1. MoNi7 [P-6m2]: r²SCAN lattice constant a 5.001 Å, lattice constant c 4.065 Å, density 9.558 g/cm³, mean distance to the nearest neighbour 2.478 Å, shortest distance from Mo to its first shell of neighbours 2.500 Å, longest distance from Mo to its first shell of neighbours 2.507 Å
2. ZnWO4 [P2/c], +1% uniaxial strain along [010]: HSE lattice constant a 4.686 Å, lattice constant b 5.808 Å, lattice constant c 4.895 Å, density 7.809 g/cm³, mean distance to the nearest neighbour 1.862 Å, shortest distance from O to its first shell of neighbours 1.779 Å [measured: ZnWO4 (P2/c): a = 4.698, b = 5.722, c = 4.928 Å (powder XRD, on the paper's own axes); unstrained ZnWO4 (P2/c): density 7.8 g/cm³ (experimental density)]
3. trigonal PdNiIn3 [No. 164]: r²SCAN lattice constant a 4.470 Å, lattice constant c 10.87 Å, density 8.997 g/cm³, mean distance to the nearest neighbour 2.649 Å, shortest distance between two atoms 2.584 Å
4. tetragonal RbTl2NbSe4 [No. 121], under 3 GPa pressure: HSE lattice constant a 7.704 Å, lattice constant c 7.970 Å, density 6.341 g/cm³, mean distance to the nearest neighbour 2.688 Å, shortest distance from Rb to its first shell of neighbours 3.343 Å, longest distance from Rb to its first shell of neighbours 3.985 Å
5. tetragonal BaAu2AgGa [No. 119]: r²SCAN lattice constant a 4.509 Å, lattice constant c 11.75 Å
6. NbPt3S3Se5 [P3m1]: r2SCAN+D3(BJ) lattice constant a 3.598 Å, lattice constant c 22.18 Å, density 7.806 g/cm³, mean distance to the nearest neighbour 2.479 Å, shortest distance from S to its first shell of neighbours 2.409 Å, longest distance from S to its first shell of neighbours 2.411 Å
7. Sb4Se3 [R-3m]: rVV10 lattice constant a 4.226 Å, lattice constant c 40.26 Å, density 5.791 g/cm³, mean distance to the nearest neighbour 2.917 Å, shortest distance from Sb to its first shell of neighbours 2.877 Å, longest distance from Sb to its first shell of neighbours 3.065 Å
8. monoclinic LaY3Ge2Mo2O16 [No. 5]: r²SCAN lattice constant a 7.302 Å, lattice constant b 11.15 Å, lattice constant c 7.275 Å, density 5.600 g/cm³, mean distance to the nearest neighbour 1.877 Å, β of the conventional cell 90.16 °
9. trigonal InAuNiSn [No. 156], (11-20)-plane biaxial strain: +0.75%: r²SCAN lattice constant a 4.165 Å, lattice constant c 5.277 Å, density 10.34 g/cm³, mean distance to the nearest neighbour 2.632 Å, shortest distance from In to its first shell of neighbours 2.661 Å, longest distance from In to its first shell of neighbours 2.821 Å
10. 1T-TaSe2 [P-3m1], -1.6% uniaxial strain along [11-20]: r2SCAN+D3(BJ) lattice constant a 3.477 Å, lattice constant c 6.299 Å, density 8.619 g/cm³, mean distance to the nearest neighbour 2.584 Å, shortest distance from Ta to its first shell of neighbours 2.584 Å, longest distance from Ta to its first shell of neighbours 2.591 Å [measured: unstrained TaSe2 (1T, P-3m1): a = 3.477, c = 6.272 Å, density 8.569 g/cm³]